Compound; Symmetry; System; Theory; Remark; Result; observed
AgCdGaTe3; Cm; -; HSE06; -; calculated direct band gap 0.71 eV; -
Pt₆GaGe; I4̄2m, #121; -; r²SCAN; -; DOS at E_F with SOC 0.58 per eV per atom; -
ZrTiCoIr; F4̄3m, #216; -; r²SCAN; -; "absorption cross section per particle volume (C_abs/V) for a small sphere immersed in water, 400 to 700 nm 9.7 μm²/μm³; absorption cross section per particle volume (C_abs/V) for a small sphere immersed in water, 700 to 1350 nm 6.3 μm²/μm³"; -
Sr₃TiMo₂O₉; C2, #5; -; r2SCAN+U; -; "Ti-site V_zz 0.69 ×10²¹ V/m²; asymmetry parameter of the electric field gradient at Ti 0.17; size of the Ti NMR quadrupolar coupling C_Q 4.11 MHz; highest Ti NQR frequency 0.879 MHz; Mo-site V_zz -7.95 ×10²¹ V/m²; asymmetry parameter of the electric field gradient at Mo 0.27"; -
CuGaTe₂(110) [I4̄2d]/CuAlTe₂(110) [I4̄2d] heterojunction, lattice match 3; -; -; r2SCAN+rVV10; this method missed its lab check; "valence band offset ΔE_v (positive if lower in the substrate) 0.23 eV; conduction band offset ΔE_c (positive if lower in the substrate) -0.72 eV"; -
Ba₄Pt₉Au₃(101̄4); R3̄m, #166; -; r²SCAN; -; work function Φ 2.54 eV; -
Zn₃In₂Te₆; R3, #146; negative charge carriers (e⁻); r2SCAN + spin-orbit coupling; -; "Seebeck coefficient S at T = 300 K and doping concentration 1e+18 cm⁻³ -256 μV K⁻¹; Seebeck coefficient S at T = 300 K and doping concentration 1e+19 cm⁻³ -101 μV K⁻¹; Seebeck coefficient S at T = 300 K and doping concentration 1e+20 cm⁻³ -86 μV K⁻¹; Seebeck coefficient S at T = 300 K and doping concentration 1e+21 cm⁻³ -54 μV K⁻¹"; -
orthorhombic La₂TiO₅; -; O 1s; HSE06; -; binding energy below the valence band edge 526.20 eV; -
IrPt₅; P3̄m1, #164; -; r²SCAN; -; atomic volume 15.1 Å³/atom; -
Ag2HgTcF8; P2/m; -; r2SCAN shifted to the HSE06 gap; -; "zero-frequency electronic refractive index 1.70; optical dielectric constant 2.90; optical constant n at 589 nm 1.74; birefringence in the long-wavelength limit 0.115; birefringence at 589 nm 0.140; Abbe value 21"; -
cadmium pertechnetate; P3̄m1, #164; -; r2SCAN+rVV10; -; conduction-band effective mass 5.30 mₑ; -
Li₂VOF₄; Cc, #9; -; r2SCAN+U; -; atomic volume 11.0 Å³/atom; -
Fe₄Pt; I4/m, #87; -; r²SCAN; -; "interband imaginary permittivity ε″ at 0.5 eV 83; interband imaginary permittivity ε″ at 0.75 eV 50; interband imaginary permittivity ε″ at 1 eV 32; interband imaginary permittivity ε″ at 1.25 eV 30; interband imaginary permittivity ε″ at 1.5 eV 24; interband imaginary permittivity ε″ at 2 eV 19"; -
Ba₂NiCu₃Si₂; P3m1, #156; -; r²SCAN; metallic, and in good metals electrons carry most of the heat; "ratio of bulk to shear moduli (K/G) 2.35; speed of sound (longitudinal) 4.31 km/s; transverse sound velocity 2.24 km/s; average sound velocity 2.51 km/s; Debye characteristic temperature 272 K; minimum lattice thermal conductivity κ_min 0.65 W m-1 K-1"; -
AgCoPuCl₆; P3̄1c, #163; -; r2SCAN+U; -; calculated E_g 1.89 eV; -
CaScO(BO₃); Pnma, #62; holes; HSE06 + spin-orbit coupling; -; "Seebeck coefficient S at T = 300 K and doping concentration 1e+18 cm⁻³ 630 μV K⁻¹; Seebeck coefficient S at T = 300 K and doping concentration 1e+19 cm⁻³ 432 μV K⁻¹; Seebeck coefficient S at T = 300 K and doping concentration 1e+20 cm⁻³ 243 μV K⁻¹; Seebeck coefficient S at T = 300 K and doping concentration 1e+21 cm⁻³ 87 μV K⁻¹"; -
Zn₄BeS₅; I4̄m2, #119; Al atom occupying a Zn lattice site, Wyckoff position 4e at (0, 0, 0.2); HSE06; further charges may be stable; "trap level E_t − E_v (+/−) 3.68 eV; trap depth E_c − E_t (+/−) 0.08 eV"; -
LuMoO₃; P1̄, #2; -; r2SCAN+rVV10; -; net magnetic moment μ 0.00 μB per atom; -
C₁₆H₁₁Cl₄CsO₆; P1̄, #2; holes; HSE06 + spin-orbit coupling; The holes are so heavy that they may hop rather than move in bands, which the calculation assumes; "Seebeck coefficient S at T = 300 K and doping concentration 1e+18 cm⁻³ 720 μV K⁻¹; Seebeck coefficient S at T = 300 K and doping concentration 1e+19 cm⁻³ 522 μV K⁻¹; Seebeck coefficient S at T = 300 K and doping concentration 1e+20 cm⁻³ 322 μV K⁻¹; Seebeck coefficient S at T = 300 K and doping concentration 1e+21 cm⁻³ 116 μV K⁻¹"; -
Eu₂PdH₆; I4/mmm, #139; -; r²SCAN; -; formation energy per atom -0.60 eV per atom; -
black phosphorus; -; uniaxially strained by -0.75% along [100]; r2SCAN+D3(BJ); without LO-TO splitting; highest Γ-point phonon frequency 486 cm⁻¹; unstrained P (orthorhombic A17 black phosphorus, Cmce): highest zone-centre phonon = 467 cm⁻¹ (Raman)
InAl₄S₇; Pmn2₁, #31; -; r²SCAN; -; "electron effective mass along a 11 mₑ; effective electron mass in the c direction 44 mₑ"; -
magnesium tin nitride; I4̄2d, #122; -; r2SCAN + spin-orbit coupling; -; relaxation-time-normalized electrical conductivity of the undoped crystal at 900 K 0.0012 ×10¹⁸ per Ω m s; -
Al₂AsBi; I4̄2d, #122; -; r²SCAN; -; atomic volume 27.1 Å³/atom; -
Sn₂(BF₄)F₃; Pnma, #62; -; r2SCAN and r2SCAN+rVV10; -; ω_LO,max 1106 cm⁻¹; -
cherepanovite (rhodium monoarsenide); -; -; PBEsol; -; K_0 182 GPa; -
TaPd₂(010); Immm, #71; 3.8 Å thick film; HISS; -; work function Φ 5.21 eV; -
CaAu2GaSn; P4/nmm; -; r²SCAN; -; "calcium 3d density of states at the Fermi energy per eV per calcium atom 0.37; gold 5d density of states at the Fermi energy per eV per gold atom 0.11; gallium 4s density of states at the Fermi energy per eV per gallium atom 0.065; gallium 4p density of states at the Fermi energy per eV per gallium atom 0.59; tin 5s density of states at the Fermi energy per eV per tin atom 0.12; tin 5p density of states at the Fermi energy per eV per tin atom 0.38"; -
Nd₃CuGeS₇(101̄0); P6₃, #173; S-terminated, with S and Nd beneath, from the bulk band edges; HSE06; 4f levels left out; surface ionisation energy 6.19 eV; -
MgVNi₁₄; P4/mmm, #123; -; r²SCAN; -; "Mg-site V_zz 0.09 ×10²¹ V/m²; asymmetry parameter of the electric field gradient at Mg 0.00; size of the Mg NMR quadrupolar coupling C_Q 0.441 MHz; highest Mg NQR frequency 0.132 MHz; V-site V_zz -0.89 ×10²¹ V/m²; asymmetry parameter of the electric field gradient at V 0.00"; -
BaTa2O6; C2/m; -; HSE06+BSE; -; "lowest direct exciton binding energy 1.042 eV; energy of the lowest optically active exciton 5.086 eV; BSE refractive index at 589 nm 2.029"; -
HfPdCu₂; Pmmn, #59; -; r²SCAN; -; "size of the Pd NMR quadrupolar coupling C_Q 175 MHz; highest Pd NQR frequency 48.8 MHz; Cu-site V_zz 1.47 ×10²¹ V/m²; asymmetry parameter of the electric field gradient at Cu 0.26; size of the Cu NMR quadrupolar coupling C_Q 7.83 MHz; highest Cu NQR frequency 3.96 MHz"; -